PmNpO4 (P4/mbm)
functional: r²SCAN
volume: 13.5 Å³/atom

Bi3Ba4LiO12 (Im-3m)
functional: MACE-MPA-0 (machine-learned potential)
volume: 16.0 Å³/atom

Ti3ScSb2P2 (P3m1)
functional: HSE06
volume: 18.5 Å³/atom

GaFe (Pm-3m)
functional: r²SCAN
volume: 12.7 Å³/atom
measured: GaFe (R-3m): volume 13.33 Å³/atom (diffraction)

ZnTiN2 (P3m1)
functional: LDA
volume: 10.1 Å³/atom

ScRb3Si2O7 (P6_3/mmc)
functional: r²SCAN
volume: 14.9 Å³/atom

SnS (P2/c)
functional: r2SCAN+rVV10
volume: 25.2 Å³/atom
measured: SnS (Pnma): volume 24.19 Å³/atom (diffraction)

ZrCaN2 (Imma)
functional: HSE03+SOC
volume: 13.0 Å³/atom

S (Cmcm), at 1.5 GPa
functional: PET-MAD-S 1.6+D3(BJ) (machine-learned potential)
volume: 22.2 Å³/atom
measured: S (Fddd) at ambient pressure: volume 25.78 Å³/atom (diffraction)

wurtzite CuCl (P63mc)
functional: r²SCAN
volume: 19.2 Å³/atom
measured: volume 21.25 Å³/atom (diffraction)

ZnGa2S4 (P-3m1), at 2 GPa
functional: SevenNet-0+D3(BJ) (machine-learned potential)
volume: 19.1 Å³/atom

Pt3Au2 (P-3m1), +3% biaxial strain in the (11-20) plane
functional: GGA-PBEsol
volume: 16.3 Å³/atom

K2ZrGe2O6 (C2/m)
functional: r²SCAN
volume: 15.2 Å³/atom

AlRhMg2 (P4mm)
functional: r²SCAN
volume: 17.1 Å³/atom

LaSrPSe (R3m), +0.8% biaxial strain in the (0001) plane
functional: vdW-DF2
volume: 31.8 Å³/atom

Al4Si13O32 (P1)
functional: r²SCAN
volume: 13.9 Å³/atom

wolframite-type MoMgO4
functional: r2SCANh
volume: 10.8 Å³/atom
measured: MoMgO4 (C2/m): volume 13.23 Å³/atom (293 K, diffraction)

GaNaSe2 (I4/mcm)
functional: r2SCAN+rVV10
volume: 22.6 Å³/atom

PdCuAgF6 (P4_2nm)
functional: r²SCAN
volume: 13.2 Å³/atom

GeSn11 (P31m)
functional: GGA-PBEsol
volume: 33.7 Å³/atom

B7AlN4P4 (P3m1)
functional: GGA-PBEsol
volume: 9.3 Å³/atom

L12 TiIr3 (Pm-3m)
functional: PET-MAD-S 1.6 (machine-learned potential)
volume: 14.3 Å³/atom
measured: volume 14.21 Å³/atom (diffraction)

ordered In0.8Ga0.2P (I-4), -1.5% uniaxial strain along [100]
functional: r²SCAN
volume: 24.4 Å³/atom

TaScSr2O6 (C2/m)
functional: r²SCAN
volume: 13.1 Å³/atom

LaSiTe3 (R-3)
functional: HSE06
volume: 39.3 Å³/atom

Si4AsN3O2 (P1)
functional: SevenNet-0 (machine-learned potential)
volume: 13.9 Å³/atom

YCa3As3 (P2_13)
functional: r²SCAN
volume: 24.9 Å³/atom

BiInTi4 (Cmmm)
functional: r²SCAN
volume: 19.0 Å³/atom

NbZr2HfN4 (R-3m)
functional: GGA-PBEsol
volume: 11.4 Å³/atom

VTaSi2P2 (P4mm)
functional: GGA-PBEsol
volume: 13.9 Å³/atom

Pt3S4 (R-3m)
functional: r2SCAN+rVV10
volume: 17.8 Å³/atom

BaTa2Se2S2 (Pmm2)
functional: r2SCAN+rVV10
volume: 23.4 Å³/atom